Simulation summary

Q: What does r²SCAN give for Au2Pd10SSe [I4/mmm]?
A: The volume is 16.0 Å³/atom.

Task: estimate the r²SCAN result for Si4Y5 [Pnma].
Answer: volume 23.4 Å³/atom

Q: What does HSE give for GeO6PbTe [P312]?
A: The volume is 13.7 Å³/atom.

Experiment gives BO3Tl3 (P63/m) a volume of 20.09 Å³/atom (diffraction).
Q: What does r²SCAN give for BO3Tl3 [P63/m]?
A: The volume is 20.1 Å³/atom.

Task: estimate the r²SCAN result for pyrite-type N2Si.
Answer: volume 7.3 Å³/atom

Task: estimate the HSEsol result for PtNiGeSi [Pmm2].
Answer: volume 13.4 Å³/atom

In the lab, IK3O (Pm-3m) shows a volume of 29.49 Å³/atom (diffraction).
Q: What does r2SCAN+D4 give for cubic antiperovskite IK3O?
A: The volume is 29.4 Å³/atom.

Task: estimate the PBE0-1/3 result for AgInSeSnTe3 [P1].
Answer: volume 33.5 Å³/atom

Task: estimate the GGA-PBEsol result for Al7Ba2Sn [P-4m2].
Answer: volume 24.0 Å³/atom

Q: What does r²SCAN give for Al3Hf3Ir2Rh [P-62m]?
A: The volume is 16.9 Å³/atom.

Task: estimate the r²SCAN result for O8SrTiV2 [P-3m1].
Answer: volume 14.6 Å³/atom

Task: estimate the r2SCAN+U result for GeNiO2 [P1].
Answer: volume 12.6 Å³/atom